DFT results

Task: estimate the r2SCAN result for triclinic MnGa2SeS3 (#1) (temperature: 600 K).
Answer: phononic part of the thermal conductivity 4.2 W/m·K, isotopically pure lattice thermal conductivity 4.2 W/m·K, lattice thermal conductivity at a grain size of 100 nm 2.6 W/m·K, phonon thermal diffusivity Dph 2.4 mm²/s, isochoric volumetric heat capacity 1.78 MJ/(m³ K) and heat-capacity-weighted anharmonic phonon linewidth as a percentage of frequency 2.5

Task: estimate the HSE06 with r2SCAN's spin-orbit shift result for 1L-SnSe2/1L-WSi2N4 (remark: unreliable, as it has next to no gap).
Answer: calculated Eg(WSi2N4) 2.73 eV and calculated Eg(SnSe2) 1.45 eV

Task: estimate the r2SCAN+rVV10 result for monoclinic NiCoMnSe3 (#11).
Answer: net spin moment 0.0 Bohr magnetons per atom

Q: What does HSE12s give for CdBr2 (R-3m)?
A: The calculated E_gap is 4.2 eV.

Q: What does r2SCAN+SOC give for hexagonal FeCoP (#189)?
A: The m_orb(Co) for M ∥ a is 0.035 Bohr magnetons.

Task: estimate the PET-OMat-S (machine-learned potential) result for monoclinic AlB5P5As (#6) (under uniaxial strain of +2% in the [010] direction, other dimensions fixed).
Answer: lowest Γ-point phonon frequency excluding acoustic modes (imaginary reported as negative) 86.81 cm^-1

Task: estimate the HSE06 result for monoclinic C7H6ClN5 (#14).
Answer: calculated direct band gap 4.73 eV and calculated energy gap including spin-orbit interaction 4.69 eV

Q: What does r2SCAN+U give for rhombohedral Mn2CrTaO6 (#146) (temperature: 300 K)?
A: The Λ_median of heat-carrying phonons is 80 nm, the median velocity of the phonons responsible for heat conduction is 3.4 km/s and the κ-weighted median phonon relaxation time is 18 ps.

Task: estimate the PBEsol+DMFT result for Pd9Ni2Au (P4/mmm) (at 12 GPa).
Answer: largest persistent d-electron local moment in the paramagnet 0.784 Bohr magnetons and maximum instantaneous local moment of a d shell 1.051 Bohr magnetons

Q: What does PBEsol give for RaAgSH (P4/nmm) (remark: without LO-TO splitting)?
A: The highest optical phonon frequency at Γ is 859 cm^-1.

Q: What does r2SCAN give for Nb substituting for Ge in kesterite Cu2ZnGeS4 (I-4) (1 in 4)?
A: The cell parameter a is 5.310 Å, the unit-cell edge length c is 10.62 Å, the avg. dopant–NN distance (4 neighbors) is 2.357 Å and the volume change per atom is 1.039 %.

Q: What does PET-OMat, Reuss's bound at 300 K, on a structure that the potential relaxed and DFT didn't give for cubic Hf3N4 (#220)?
A: The incompressibility is 187 GPa.
When it is measured, the bulk modulus is 227 GPa (powder, compression measurements).